Calculated properties

AlInAu2S2Se2 (space group C2) was studied in DFT-HSE06, where its calculated min. direct gap equals 2.710 eV. Within DFT-HSE06, Al2CuLiSe4 (space group I-4) is found to have a calculated min. direct gap of 3.000 eV. SnGeSi4 (space group P3m1) was studied in MS2, where its calculated min. direct gap equals 0.793 eV. Within DFT-PBEsol, Ba2BiTaO6 (space group R-3) (at 12 GPa) is found to have a calculated min. direct gap of 2.203 eV. Experiment gives Ba2BiTaO6 (R-3) a band gap of 3.2 eV (film, 40 nm, optical absorption). MgCd2ZnTe4 (space group R3m) was studied in TASK, where its calculated min. direct gap equals 2.095 eV. Al2YLaO6 (space group Imm2) was studied in DFT-r2SCAN, where its calculated min. direct gap equals 4.672 eV. 1T-germanium diiodide (+1.5% biaxial strain in (0001), no Poisson relaxation) was studied in HISS, where its calculated min. direct gap equals 2.920 eV. Experimentally, unstrained GeI2 (P-3m1) has a band gap of 2.59 eV (optical measurement). In2BiLaO6 (space group Pmn2_1) was studied in DFT-HSE06, where its calculated min. direct gap equals 4.081 eV and its median optical excitation energy equals 7.902 eV. HfSiO4 (hafnium silicate) (space group Cmmm) (under biaxial strain of +2.4% in the (010) plane) was studied in DD-RSH-CAM, where its calculated min. direct gap equals 4.662 eV. TlScK2I6 (space group R3) was studied in DFT-r2SCAN, where its calculated min. direct gap equals 2.640 eV. Within DFT-HSE06, SrAl2S4 (strontium thioaluminate) (space group Cccm) (lattice fixed to that of SrAl2Se4) is found to have a calculated min. direct gap of 4.436 eV. Within evGW0@r2SCAN, AlGaN2 (space group R3m) (at a pressure of 6 GPa) is found to have a calculated min. direct gap of 4.755 eV. Al2InNP2 (space group Imm2) (under biaxial strain of +1.5% in the (001) plane) was studied in DFT-HSE06, where its calculated min. direct gap equals 1.776 eV. Within DFT-HSE06, chalcopyrite copper aluminum disulfide (space group I-42d) is found to have a calculated min. direct gap of 3.210 eV. In experiments on it, the band gap is 3.45 eV. Within evGW@r2SCAN, β-selenium dioxide (+1.6% biaxial strain in (001), no Poisson relaxation) is found to have a calculated min. direct gap of 6.491 eV. BiSb3S3Te3 (space group Pm) was studied in GW (G0W0@r2SCAN), where its calculated min. direct gap equals 0.571 eV.